{"formula": "Fr2CaBr4", "sg": "I4/mmm, #139", "xc": "r2SCAN+rVV10", "electron mass m* in the basal (ab) plane [m0]": 0.35, "effective electron mass in the c direction [m0]": 0.37}
{"formula": "Ca3Ag2Ge", "sg": "P-3m1, #164", "xc": "DFT (r2SCAN)", "ρ × λ (worst axis) [×10⁻¹⁶ Ω m²]": 30.1}
{"formula": "antiperovskite Mn3NiN", "sg": "Pm-3m", "xc": "DFT (r2SCAN)", "interband ε_2 at 3 eV": 13, "interband ε_2 at 5 eV": 7.7}
{"formula": "a-SiO2/largely crystalline HfO2 stack with a dipole layer of 75% W/25% Pb oxide", "xc": "r2SCAN with HSE06's opening", "remark": "a learned potential made the glass", "calculated VBM-to-CBM gap of the slab [eV]": 3.788}
{"formula": "trirutile magnesium tantalate", "case": "-4.5% equibiaxial strain in (001)", "xc": "DFT (r2SCAN)", "volume [Å³/atom]": 10.7, "lab value": "unstrained MgTa2O6 (P42/mnm): volume 11.38 Å³/atom (diffraction)"}
{"formula": "TiPtCu", "sg": "P4/nmm, #129", "xc": "N12", "N(E) within ~0.2 eV of E_F [states/eV per atom]": 0.440}
{"formula": "CaLa2MgIr", "sg": "P4/mmm, #123", "xc": "DFT (r2SCAN)", "interband ε_2 at 3 eV": 8.0, "interband ε_2 at 5 eV": 4.5}
{"formula": "stolzite (lead tungstate)", "xc": "PBE+D3", "remark": "D3 may have made this false", "enthalpy of formation [eV atom⁻¹]": -1.96, "lab value": "formation enthalpy -1121 kJ/mol, or -1.937 eV/atom (298 K, Kubaschewski's thermochemical tables)"}
{"formula": "CaCoGa2", "sg": "Cmcm, #63", "xc": "DFT (r2SCAN)", "ω_p [eV]": 3.59, "Fermi velocity v_F (rms) [×10⁵ m/s]": 3.57, "electrical resistivity times electron MFP [×10⁻¹⁶ Ω m²]": 15.2, "smallest principal plasma frequency [eV]": 1.98, "Drude plasma energy (maximum over directions) [eV]": 4.50, "product of bulk resistivity and mean free path (ρ_0λ) along the optimal axis [×10⁻¹⁶ Ω m²]": 9.99}
{"formula": "ordered AlAs0.5P0.5", "sg": "P-4m2, #115", "xc": "DFT (r2SCAN)", "average partial charge on aluminum by Bader partitioning [e]": 2.14, "average partial charge on arsenic by Bader partitioning [e]": -2.09, "average partial charge on phosphorus by Bader partitioning [e]": -2.18}
{"formula": "CrRhPt2", "sg": "I4/mmm, #139", "xc": "DFT (r2SCAN)", "enthalpy of formation [eV atom⁻¹]": -0.26}
{"formula": "K6Co3Br14", "sg": "P3, #143", "xc": "r2SCAN+U+rVV10", "DOS(E_F) [per eV per atom]": 0.51}
{"formula": "ZnHfN2", "sg": "P3m1, #156", "xc": "DD-r2SCANH with spin-orbit coupling", "calculated E_gap [eV]": 3.49}
{"formula": "FeGe3", "sg": "Cmce, #64", "xc": "DFT (r2SCAN)", "enthalpy of formation [eV atom⁻¹]": 0.18}
{"formula": "Ag3Ge5As6", "sg": "I-43m", "xc": "hybrid DFT (HSE06)", "magnetic moment [μB/atom]": 0.00}
{"formula": "ordered Ta1.5Nb0.5W", "sg": "P4/mmm, #123", "xc": "optB88-vdW", "volume [Å³/atom]": 17.3}
{"formula": "CaTi(BO3)2", "sg": "R-3, #148", "xc": "DFT (r2SCAN)", "average on-site harmonic force constant for calcium [N/m]": 110, "average on-site harmonic force constant for titanium [N/m]": 351, "average on-site harmonic force constant for boron [N/m]": 603, "average on-site harmonic force constant for oxygen [N/m]": 327}
{"formula": "PbLuCuSe2S", "sg": "Cmcm, #63", "xc": "DFT (r2SCAN)", "6s orbital population per Pb atom (occupied states)": 2.0, "DOS-weighted average of E − E_VBM over occupied Pb 6s states [eV]": -7.69, "6p orbital population per Pb atom (occupied states)": 1.4, "5d orbital population per Lu atom (occupied states)": 2.0, "4f orbital population per Lu atom (occupied states)": 14, "DOS-weighted average of E − E_VBM over occupied Lu 4f states [eV]": -4.68}
{"formula": "Ti3Rh3Ge2Si", "sg": "P-62m, #189", "xc": "DFT (r2SCAN)", "ω_p [eV]": 2.46, "Fermi velocity v_F (rms) [×10⁵ m/s]": 1.82, "electrical resistivity times electron MFP [×10⁻¹⁶ Ω m²]": 16.5, "smallest principal plasma frequency [eV]": 2.00, "Drude plasma energy (maximum over directions) [eV]": 3.20, "product of bulk resistivity and mean free path (ρ_0λ) along the optimal axis [×10⁻¹⁶ Ω m²]": 11.1}
{"formula": "AgTcO4(001) on top of Cu2ZnGeS4(001)", "xc": "r2SCAN+rVV10", "ideal work of separation (W_sep) [J m⁻²]": 0.71, "shortest film–substrate distance [Å]": 2.05, "interface dipole [eV]": 0.84}
{"formula": "C26H12Br4GaS14", "sg": "P21/m, #11", "case": "-1.6% equibiaxial strain in (001)", "xc": "r2SCAN+D3(BJ)", "longest Br–neighbour distance in the first coordination sphere [Å]": 2.343}
{"formula": "Li3CaGa2", "sg": "Cmcm, #63", "xc": "DFT-PBEsol", "magnetic moment [μB/atom]": 0.00}
{"formula": "Ga6AlAsSb6", "sg": "Imm2, #44", "xc": "DFT (LDA)", "remark": "doubtful: it includes the strain energy of another functional's geometry", "enthalpy of formation [eV atom⁻¹]": -0.14}
{"formula": "orthorhombic lanthanum gallate", "case": "conduction-band electrons", "xc": "r2SCAN + SOC", "maximum power factor per unit relaxation time (PF/τ) at room temperature [×10¹⁰ W/(m K² s)]": 2.9, "maximum power factor per unit relaxation time (PF/τ) at 600 K [×10¹⁰ W/(m K² s)]": 7.9, "maximum power factor per unit relaxation time (PF/τ) at 900 K [×10¹⁰ W/(m K² s)]": 13}
{"formula": "Cs3Rb2LiSb2", "sg": "R-3m, #166", "xc": "SevenNet-0+D3(BJ) (machine-learned potential)", "second-order elastic constant C44 [GPa]": 3.37, "ν_VRH": 0.287, "v_L (polycrystal) [km/s]": 2.016, "speed of sound (shear waves, polycrystal) [km/s]": 1.103, "Debye temperature Θ_D from the average sound velocity [K]": 103.5}
{"formula": "Ba3Al3As5", "sg": "R-3c", "case": "Ba vacancy, site 12c at 0 0 0.1, in the growth that favours it most", "xc": "r2SCAN+rVV10 with HSE06 band edges", "energy of defect formation with the Fermi level at the gap centre [eV]": 0.52}
{"formula": "InGaSSe", "case": "two-dimensional crystal", "xc": "SOGGA", "E_vac − E_CBM [eV]": 4.56}
{"formula": "SrAcAsSe", "sg": "R3m, #160", "xc": "r2SCAN+rVV10 shifted to the HSE06 gap", "n_o(589 nm)": 3.19, "refractive index n_c at 589 nm": 3.21}
{"formula": "AgZn2InTe4", "sg": "I-42m, #121", "xc": "DFT (r2SCAN)", "r2SCAN gap without SOC [eV]": 1.11}
{"formula": "4H-silicon carbide", "sg": "P63mc, #186", "case": "P-As pair (PC–AsSi)", "xc": "DFT (r2SCAN)", "remark": "As_Si–P_C(+2) can rearrange into a lower defect", "E_bind (positive = bound) for (As_{Si}–P_{C}) (q = +2) from As_{Si} (q = +1) + P_{C} (q = +1) [eV]": -0.50}
{"formula": "SrCd6As2", "sg": "P4/mmm", "case": "at 3 GPa", "xc": "hybrid DFT (HSE06)", "remark": "doubtful", "N(E) within ~0.2 eV of E_F [states/eV per atom]": 0.203}
{"formula": "CdSiSb2", "sg": "I-42d", "case": "electrons", "xc": "HSE06 + SOC", "maximum power factor per unit relaxation time (PF/τ) at room temperature [×10¹⁰ W/(m K² s)]": 14, "maximum power factor per unit relaxation time (PF/τ) at 600 K [×10¹⁰ W/(m K² s)]": 45, "maximum power factor per unit relaxation time (PF/τ) at 900 K [×10¹⁰ W/(m K² s)]": 81}